Computed values

r²SCAN predicts that Sr$_{3}$Zn$_{3}$Bi$_{2}$AsH$_{3}$ (R3) has a volume of 21.2 Å³ per atom.
r²SCAN gives ScGeO (P4/nmm) a volume of 15.6 Å³ per atom.
r²SCAN gives Cs$_{2}$Cu(SeO$_{3}$)$_{2}$ (C2/m) a volume of 21.4 Å³ per atom.
r2SCAN+rVV10 gives Na$_{2}$PbGeCl$_{6}$ (R3) a volume of 27.1 Å³ per atom.
r²SCAN gives orthorhombic AgCs2NbSe4 (Fddd) a volume of 36.2 Å³ per atom. Experiment gives AgCs2NbSe4 (Fddd) a volume of 34.89 Å³/atom (diffraction).
r²SCAN gives intermetallic TiNiRhGa (I$\bar{4}$m2) a volume of 13.3 Å³ per atom.
r²SCAN gives Cu$_{2}$Al$_{2}$TeS$_{3}$ (C2) a volume of 20.4 Å³ per atom.
r²SCAN gives Y2MgAu3Al4 (P-4m2) a volume of 19.8 Å³ per atom.
r²SCAN predicts that MgTiF$_{6}$ (magnesium fluorotitanate) (R$\bar{3}$) has a volume of 13.2 Å³ per atom.
HSE predicts that copper silicide (Cu$_{4}$Si) (I4/m) has a volume of 12.0 Å³ per atom.
GGA-PBEsol gives TiMo$_{3}$Si$_{2}$C$_{6}$ (P3m1) (-0.75% uniaxial strain along [0001]) a volume of 11.8 Å³ per atom.
r2SCAN+U gives CuNiPt2O6 (Cmmm) a volume of 10.5 Å³ per atom.